Computed values

Rh$_{5}$Mg$_{3}$B$_{2}$ in P4/mbm by r2SCAN meta-GGA -> avg. Bader vol. (Mg) 5.3 Å³, avg. Bader vol. (Rh) 20.0 Å³, avg. Bader vol. (B) 7.2 Å³
CdMgSrSi$_{2}$ in P4$_{2}$/mmc by PET-OMat-S (machine-learned potential) -> volume per atom 23 Å3/atom
Al$_{4}$As$_{2}$O$_{9}$ in Pbam, T = 600 K by r2SCAN meta-GGA -> κ$_{L}$,a 6.3 W m-1 K-1, phonon thermal conductivity along b 7.3 W m-1 K-1, c-axis lattice thermal conductivity 9.7 W m-1 K-1
Ta$_{2}$SiO$_{7}$ in C2 by PET-MAD, harmonic, on a structure that the potential relaxed and DFT didn't -> frequency of the softest zone-centre optic mode with a machine-learning interatomic potential (negative when imaginary) 21 cm^-1, highest zone-centre mode wavenumber from an ML force field neglecting LO/TO splitting 1194 cm^-1, MLIP-predicted frequency of the softest cell-doubling mode (negative for an unstable mode) 9 cm^-1, imaginary soft-mode frequency from an ML potential (most negative value, 0 if none) 0 cm^-1, highest phonon wavenumber calculated with a machine-learning force field 1194 cm^-1, average vibrational frequency calculated with a machine-learned force field 420 cm^-1
4H-SiC, Mg interstitial defect, under the most favorable growth conditions for the defect by r2SCAN with HSE06 band edges (remark: further charges may be stable) -> defect formation energy with E$_{F}$ halfway between the VBM and CBM 5.13 eV
IrRu$_{2}$Ba$_{3}$O$_{9}$(10$\bar{1}$1) surface in R$\bar{3}$m, top layer BaO, then Ba by r2SCAN meta-GGA -> vacuum work function 2.4 eV
BiYO$_{4}$ in P2/c, neutral Bi vacancy, Bi-rich by r2SCAN meta-GGA -> unrelaxed defect formation energy 11.00 eV, change in total magnetic moment 1 Bohr magnetons
Cu6GaSb in Pmm2, at 10 GPa by r2SCAN meta-GGA -> volume per atom 12 Å3/atom
Al$_{4}$BaS$_{7}$ in Pmn2$_{1}$, Al vacancy, crystallographic site 4b, atomic coordinates (0.25, 0.18, 0.42) by r2SCAN with HSE06 band edges -> unpaired-electron count n$_{unp}$ at a net charge of +3 0.00, unpaired-electron count n$_{unp}$ at a net charge of +2 1, unpaired-electron count n$_{unp}$ at a net charge of +1 0.00, unpaired-electron count n$_{unp}$ at a net charge of -1 0.00, unpaired-electron count n$_{unp}$ at a net charge of -3 0.00
In$_{5}$Ag in Cmmm by r2SCAN meta-GGA -> Ag 4d projected DOS at the Fermi level (states/eV per Ag atom) 0.047, In 5s projected DOS at the Fermi level (states/eV per In atom) 0.14, In 5p projected DOS at the Fermi level (states/eV per In atom) 0.31
ordered MgS$_{0.25}$Te$_{0.75}$ in Cm by r2SCAN meta-GGA -> volume per atom 31 Å3/atom
Sn$_{3}$Pd$_{4}$MgCa$_{2}$ in P$\bar{4}$m2 by r2SCAN meta-GGA -> EFG V$_{zz}$ (Ca) 0.73 ×10²¹ V/m², Ca-site field-gradient asymmetry parameter 0.20, absolute value of the nuclear quadrupole coupling constant of calcium 0.722 MHz, highest zero-field quadrupole resonance frequency of the Ca nuclei 0.154 MHz, EFG V$_{zz}$ (Mg) 0.62 ×10²¹ V/m², Mg-site field-gradient asymmetry parameter 0.00
SnPdAg in F$\bar{4}$3m by rSCAN -> volume per atom 21 Å3/atom
V$_{3}$KO$_{8}$ in P2$_{1}$/m by r2SCAN meta-GGA -> effective mass of electrons 3.30 m0
BiCd$_{4}$O$_{10}$B$_{3}$ in Cm by r2SCAN+rVV10 -> volume per atom 12 Å3/atom [expt.: volume = 12.21 Å³/atom (293 K, diffraction)]
GdTeO$_{3}$Br in Pnma by r2SCAN meta-GGA -> formation energy from the elements -2.2 eV per atom
Ge3SiO8 in P3221 by r2SCAN meta-GGA -> highest directional κ$_{L}$ at 300 K (r2SCAN) 8.70 W m-1 K-1
K$_{2}$CdO$_{10}$Se$_{2}$ in P$\bar{1}$ by r2SCAN meta-GGA -> O–O nearest-neighbor distance 1.20 angstrom, minimum selenium–oxygen bond distance d$_{min}$ 1.63 angstrom, minimum cadmium–oxygen bond distance d$_{min}$ 2.26 angstrom, minimum potassium–oxygen bond distance d$_{min}$ 2.75 angstrom
RuSn2 in I4/mcm by GAM -> density of states within about 0.4 eV of the Fermi energy 0.782 states/eV per atom
SnSiC$_{3}$ in R3m by rev-vdW-DF2 -> volume per atom 12 Å3/atom
IrLi$_{3}$H$_{6}$ in Pnma, hole carriers by r2SCAN+SOC (remark: The holes are so heavy that they may hop rather than move in bands, which the calculation assumes) -> 300 K Seebeck coefficient when doped to 1e+18 carriers per cubic centimeter 831 uV/K, 300 K Seebeck coefficient when doped to 1e+19 carriers per cubic centimeter 633 uV/K, 300 K Seebeck coefficient when doped to 1e+20 carriers per cubic centimeter 434 uV/K, 300 K Seebeck coefficient when doped to 1e+21 carriers per cubic centimeter 232 uV/K
C$_{4}$H$_{10}$Al$_{3}$FNO$_{13}$P$_{3}$ in P$\bar{1}$ by r2SCAN+rVV10 -> Bader partial charge averaged over N sites -1.11 e, Bader partial charge averaged over H sites 0.16 e, Bader partial charge averaged over Al sites 2.61 e, Bader partial charge averaged over C sites 0.39 e, Bader partial charge averaged over P sites 3.93 e, Bader partial charge averaged over O sites -1.59 e
BiCa$_{2}$Rb$_{3}$O$_{6}$ in C2/m by r2SCAN shifted to the HSE06 gap -> n(589 nm, E ⊥ ab) 1.90, index of refraction along a at a wavelength of 589 nm 1.96, n$_{b}$(589 nm) 1.97
TaSn2S2Se4 in C2/m by rev-vdW-DF2 -> volume per atom 24 Å3/atom